Simulation summary

Formula; Space group; Case; Theory; Calculated optical band gap [eV]; experiment
chalcopyrite zinc silicon diarsenide; I-42d, #122; structure relaxed at the r²SCAN level; r2SCAN with independent particles and r2SCAN's gap, where absorption reaches 1 per μm; 1.83; band gap 1.7 eV